RhPt2Zn (space group P4/mmm) | r2SCAN meta-GGA | unscreened Drude ħω_p 6.46 eV | minimum unscreened plasma energy over polarizations 6.12 eV | quasi-static Q_LSPR (−ε1/ε2) at 633 nm 0.98 | solar absorptance at zero transmittance 27 % | visible transmittance T_vis at a film thickness of 10 nm 21 % | bandwidth of hyperbolic dispersion 0.00 eV
amorphous Al67Hf33 oxide | r2SCAN+rVV10 (remark: a learned potential made the glass) | Cahill-Watson-Pohl minimum thermal conductivity at T = 300 K 1.2 W/(m K) | glass-limit thermal conductivity from Cahill's formula for T ≫ ΘD 1.4 W/(m K) | longitudinal acoustic (LA) sound velocity vLA 5.92 km/s | vT 3.29 km/s
TlGeF3 (space group P21/m) | r2SCAN+rVV10 | energy above hull (E_hull) 75 meV per atom | E_coh 3.98 eV atom⁻¹ | crystallographic density Dx 5.98 g cm⁻³ | E_form (SOC) -2.125 eV atom⁻¹
Y8AsP3Te3 (space group #166) | r2SCAN+rVV10 | average net Bader charge per Y atom 1.62 e | average net Bader charge per As atom -1.93 e | average net Bader charge per P atom -2.17 e | average net Bader charge per Te atom -1.50 e
K2CaCeF8 (space group I-4m2) | r2SCAN shifted to the HSE06 gap | static refractive index n(0) 1.54 | high-frequency dielectric constant 2.36 | n(589 nm) 1.56 | optical anisotropy Δn in the long-wavelength limit 0.005 | birefringence at a wavelength of 589 nm 0.006 | Abbe value 35
SrLa2Co3O9 (space group C2/c) | r2SCAN+U | energy above hull (E_hull) 22 meV per atom | crystallographic density Dx 6.48 g cm⁻³
ZnGa2GeN4 (space group #121) | r2SCAN meta-GGA | vibrational Helmholtz free energy at 50 K 78 meV per atom | vibrational Helmholtz free energy at 100 K 77 meV per atom | vibrational Helmholtz free energy at 200 K 70 meV per atom | vibrational Helmholtz free energy at 298 K 56 meV per atom | vibrational Helmholtz free energy at 600 K -19 meV per atom | vibrational Helmholtz free energy at 1000 K -173 meV per atom
Cs2BeO2 (space group #12) | r2SCAN meta-GGA | energy above hull (E_hull) 0.0 meV per atom | E_coh 4.12 eV atom⁻¹ | crystallographic density Dx 4.43 g cm⁻³
HfZrZn2 (space group #123) | r2SCAN meta-GGA | small-sphere absorption in water over the 400–700 nm range 13 μm²/μm³ | small-sphere absorption in water over the 700–1350 nm range 4.4 μm²/μm³
SrCo(AsO4)(OH) (space group #19), (001) slab, outermost layer CoH, subsurface 3 O | r2SCAN+U | calculated energy gap at the surface 3.14 eV
CeTe4Br6 (space group #12) | r2SCAN+rVV10 shifted to the HSE06 gap | calculated energy difference ΔE (absorption onset minus band gap) 0.06 eV | direct absorption onset at α = 10 μm⁻¹ 1.44 eV | direct optical absorption coefficient α at λ = 589 nm 21 per μm | ideal solar cell efficiency for a 0.5 μm thick absorber with direct absorption only 31.0 %
cubic scandium oxide (space group #206) | HSEsol | aggregate shear modulus 91.7 GPa | Young's modulus (isotropic average) 237 GPa | isotropic Poisson's ratio 0.295 | elastic constant C11 303 GPa | elastic constant C12 138 GPa | elastic constant C13 138 GPa [expt.: shear modulus = 90.5 GPa (on a polycrystal), Young's modulus = 225 GPa (ceramic), Poisson's ratio = 0.288 (polycrystal, 99.8% dense, ultrasonic pulse-echo)]
K3AgHf3S8 (space group R-3m) | r2SCAN meta-GGA | CBM effective mass 0.77 m_e
InGa3As3N (space group #6), uniaxial ε_[001] = +3.6%, ε⊥ = 0 | DFT (PBEsol) (remark: without LO-TO splitting) | highest-frequency Γ mode without LO–TO splitting 533 1/cm
MnSbO4 (space group #109) | r2SCAN+U | solar absorptance at zero transmittance 84 % | visible transmittance T_vis at a film thickness of 10 nm 86 % | bandwidth of hyperbolic dispersion 0.00 eV | mean interband ε″ (800–2500 nm) 3.9
Pb4S2SeTe (space group #99) | PET-OMat-S (machine-learned potential) | volume 30 Å³/atom
AgAuSn2Se4 (space group #42) | r2SCAN+rVV10 | L* 63 | CIELAB a* 2 | CIELAB b* 1 | CIELAB chroma C* 3
La3CoWO6S3 (space group #176) | r2SCAN shifted to the HSE06 gap | static refractive index n(0) 2.61 | high-frequency dielectric constant 6.83 | n(589 nm) 3.46 | optical anisotropy Δn in the long-wavelength limit 0.160 | birefringence at a wavelength of 589 nm 0.381 | direct absorption onset at α = 1 μm⁻¹ 2.06 eV
fluorite-type NiSi2(110)/tetragonal ZnGeAs2(100) interface | r2SCAN+rVV10 with HSE06 band edges (remark: this method failed a lab check: a barrier's change between two metals on one substrate) | electron Schottky barrier 0.66 eV | hole Schottky barrier 0.36 eV
Ag2Ni2AsO6 (space group C2/m) | r2SCAN meta-GGA | volume 12 Å³/atom
hexagonal YGa2(10-11)/α-BiNbO4(010) junction | r2SCAN+rVV10 | shortest film–substrate distance 2.14 Å | interface dipole 1.12 eV
MgHfIrZn (space group #216) | optB88-vdW | E_form -0.5 eV atom⁻¹
wurtzite AlAs (space group P63mc), temperature: 300, bands: hse06, carriers: holes, doping: 19 | AMSET (r2SCAN's bands fitted to HSE06's, with spin-orbit coupling) | AMSET-predicted Seebeck coefficient α at nh = 10¹⁹ cm⁻³ and T = 300 K 261 μV K⁻¹ | maximum p-type power factor at 300 K from AMSET 19.2 μW/(cm K²) | AMSET best-axis power factor S²σ at optimal hole doping at 300 K 19.7 μW/(cm K²) | AMSET p-type PF_best/PF_worst at 300 K and the optimal doping for the best axis 1.1 | figure of merit zT at 300 K and optimal hole doping, using an assumed value of κl 0.33
C6H5BrN2 (space group #2) | optPBE-vdW (remark: doubtful) | CBM effective mass 8.23 m_e
Ta3W (space group #65) | r2SCAN meta-GGA | ε′(633 nm) 0.04 | imaginary permittivity ε″ at 633 nm 15
Cs3Rb2KI6 (space group #12) | r2SCAN+rVV10 | average Bader volume of Cs 42.0 Å³ | average Bader volume of Rb 30.8 Å³ | average Bader volume of K 24.2 Å³ | average Bader volume of I 64.2 Å³
LiPd2Tl (space group #139) | r2SCAN meta-GGA | density of states at the Fermi level with spin-orbit coupling 0.24 per eV per atom
CrPt6Ga (space group #123) | r2SCAN meta-GGA | magnitude of CQ(Ga) 0.850 MHz | highest ν_NQR(Ga) 0.425 MHz
CuIn2SbO6 (space group #146) | r2SCAN meta-GGA | E_form -1.5 eV atom⁻¹
Ca2Pt4CuSb3 (space group #115) | r2SCAN meta-GGA | EFG tensor eigenvalue Vzz for Ca 0.19 ×10²¹ V/m² | quadrupole asymmetry parameter for calcium 0.78 | magnitude of CQ(Ca) 0.186 MHz | highest ν_NQR(Ca) 0.037 MHz | EFG tensor eigenvalue Vzz for Cu 1.36 ×10²¹ V/m² | quadrupole asymmetry parameter for copper 0.00
LuAuOS (space group Cmme) | DFT (PBEsol) | lowest zone-centre optic mode frequency (negative when imaginary) 25.49 1/cm
Bi4FeAl7O18 (space group #3) | r2SCAN+U shifted to the HSE06 gap | static refractive index n(0) 1.97 | high-frequency dielectric constant 3.87 | n(589 nm) 2.01 | optical anisotropy Δn in the long-wavelength limit 0.024 | birefringence at a wavelength of 589 nm 0.023 | Abbe value 30